Computed values

| formula | symmetry | case | method | remark | result | measured |
|---|---|---|---|---|---|---|
| trigonal MgZnO2 | P3m1 | +1.5% biaxial strain in the (0001) plane | PBEsol | - | a 3.314 angstrom; lattice parameter c 5.023 angstrom; density ρ 4.229 g/cc; average nearest-neighbour interatomic distance 1.982 angstrom; shortest Mg–neighbor distance in the first coordination shell 1.976 angstrom; d_max from Mg to its first coordination shell 1.998 angstrom | - |
| alpha-tungsten carbide | - | +2% biaxial strain in the (0001) plane | PBEsol | - | electron-phonon resistivity at 300 K 13 uOhm cm | unstrained WC (P-6m2): resistivity 19 μΩ cm |
| tetragonal Mn2PtAl | I4/mmm | - | r2SCAN | - | current spin polarisation (positive for majority spin) 0.0 %; smallest principal plasma frequency 3.21 eV; largest plasma energy ħω_p along any direction 4.58 eV; ρ × λ 14.9 10⁻¹⁶ Ω m²; ρλ along the best axis 12.8 10⁻¹⁶ Ω m²; resistivity scaling figure of merit ρ_0 × λ (worst axis) 22.3 10⁻¹⁶ Ω m² | - |
| Li8Zr2N5 | Imm2 | - | r2SCAN | - | density ρ 3.12 g/cc; energy above the convex hull of competing phases 148 meV per atom; E_coh 4.04 eV per atom; DOS at E_F 0.13 per eV per atom | - |
| HgPBr | Cm | sheet, 5 layers | PBE+D3(BJ) | - | energy of cleavage 0.4 J m-2 | - |
| rhombohedral Li6MgHfO6 | R3 | - | HSE06 | - | theoretical E_g 6.8 eV | - |
| clausthalite (lead selenide) | - | at 6 GPa | PBE | without LO-TO splitting | highest Γ-point phonon frequency 79 cm^-1 | PbSe (rock-salt, Fm-3m) at ambient pressure: zone-centre TO phonon 5.5 meV |
| C15 CaPd2 | - | - | PET-OMAD-S (machine-learned potential) | - | compression modulus 104 GPa | - |
| WOsSi3 | I4mm | - | r2SCAN | - | formation energy from the elements -0.2 eV per atom | - |
| rhombohedral KTlO2 | R-3m | - | PET-OMAD-S (machine-learned potential) | - | second-order elastic constant C44 30.81 GPa; Poisson's ratio (Voigt–Reuss–Hill average) 0.313; polycrystalline longitudinal sound velocity 4.079 km/s; polycrystalline transverse sound velocity 2.129 km/s; Debye temperature from elastic constants 284.0 K | - |
| MnBi | P63/mmc | - | PBE | - | density ρ 9.46 g/cc; energy above the convex hull of competing phases 234 meV per atom; E_coh 2.99 eV per atom; DOS at E_F 0.47 per eV per atom | density 9.013 g/cm³ (low-temperature phase (LTP), calculated from unit cell) |
| tetragonal NaAl5Ge | P4/nmm | - | r²SCAN+rVV10 | - | average volume per atom 18 A^3/atom | - |
| SrRh3B2 | P6/mmm | - | r2SCAN | - | average volume per atom 13 A^3/atom | - |
| vacancy-ordered double perovskite cesium hexachlorostannate | - | -0.5% biaxial strain in the (001) plane | AM05 | - | average volume per atom 34 A^3/atom | unstrained Cs2SnCl6 (Fm-3m): volume 30.97 Å³/atom (diffraction) |
| rhombohedral MnZnPCl | R3m | freestanding sheet, 3 layers | PBE+D3(BJ) | not the ground state | energy of cleavage 0.3 J m-2 | - |
| Fe2P | P-62m | - | r2SCAN | - | density ρ 7.21 g/cc; energy above the convex hull of competing phases 19 meV per atom; E_coh 4.54 eV per atom; DOS at E_F 0.44 per eV per atom | density 6.9 g/cm³ (X-ray) |
| tetragonal NaMnCrF6 | P42nm | - | PBE | - | magnetic moment per atom 0.0 Bohr magnetons per atom | NaMnCrF6 (phase not stated): saturation moment per atom 0.67 μB (4.2 K) |
| BaSrZr2O6 | Imm2 | compare: mixture | LDA against the same mixture | - | LDA energy relative to the mixture of competing phases 11 meV per atom | - |
| cubic carbon | Fd-3m | +0.8% uniaxial strain along [001] | PET-OMAD-S (machine-learned potential) | without LO-TO splitting | highest Γ-point phonon frequency 1271 cm^-1 | unstrained C (diamond, Fd-3m): highest zone-centre phonon 1332 cm⁻¹ (single crystal, T2g, Raman) |
| MgCd3O4 | Pm-3m | - | PBEsol | doubtful | average DOS within approximately ±0.4 eV of the Fermi level 0.029 states/eV per atom | - |
| cubic cadmium fluoride | - | -1% uniaxial strain along [001] | HSE06@PBE | - | theoretical lowest direct bandgap 5.643 eV | unstrained CdF2 (Fm-3m): smallest direct gap 8.4 eV |
| trirutile LiTaWO6 | - | ion: Li, by: vacancy, directions: 1 | r²SCAN (on a learned potential's structures, which DFT didn't relax again where its forces were small, with any size correction from that potential's own relaxations) | - | lithium vacancy migration energy 0.45 eV | - |
| rhombohedral HfNbB2 | R-3m | on the lattice of HfNbC2 | PBEsol | - | average DOS within approximately ±0.2 eV of the Fermi level 0.330 states/eV per atom; ⟨v_F⟩ 7.082 10⁵ m/s; isotropically averaged Drude plasma energy 6.518 eV; ħω_p,ab 6.548 eV; intraband plasma energy for polarisation parallel to the c axis 6.457 eV; mean ρ_0 × λ over crystal directions 8.994 10⁻¹⁶ Ω m² | - |
| Tl2CuNbS4 | Fddd | - | r²SCAN+rVV10 | - | density ρ 5.68 g/cc; energy above the convex hull of competing phases 7 meV per atom; E_coh 4.24 eV per atom | - |
| antifluorite lithium oxide | - | - | PBEsol | - | minimum optical phonon frequency ω_min at the Γ point (imaginary modes negative) 446.1 cm^-1 | - |
| rutile SnO2 | P42/mnm | - | r2SCAN | - | magnetic moment per atom 0.0 Bohr magnetons per atom | - |
| trigonal In2Ga2Se3Te | P3m1 | - | PBE+D4 | - | hole effective mass m_h* harmonically averaged over directions 0.140 m_0 | - |
| tetradymite-type Sb2SeTe2 | R-3m | sheet, 1 layer | rVV10 | - | energy of cleavage 0.4 J m-2 | - |
| cubic CoCuGa2 | Fm-3m | - | PET-OMat-S (machine-learned potential) | - | Hill-averaged shear modulus G_H 28.98 GPa; Young's modulus E in the Hill approximation 81.09 GPa; second-order elastic constant C11 142.6 GPa; second-order elastic constant C12 129.3 GPa; second-order elastic constant C44 67.89 GPa; Poisson's ratio (Voigt–Reuss–Hill average) 0.399 | - |
| orthorhombic Rb2PbF4 | Pnma | - | r2SCAN | - | optical permittivity ε_opt 2.47; lowest optical phonon frequency at Γ 22 cm^-1; highest zone-centre vibrational frequency including the LO shift 467 cm^-1 | - |
| triclinic K9Rh2O9 | P1 | - | r2SCAN | - | average volume per atom 19 A^3/atom | - |
| LiBaN | P42/mmc | - | r2SCAN | - | density ρ 4.25 g/cc; E_coh 3.29 eV per atom; DOS at E_F 0.04 per eV per atom | - |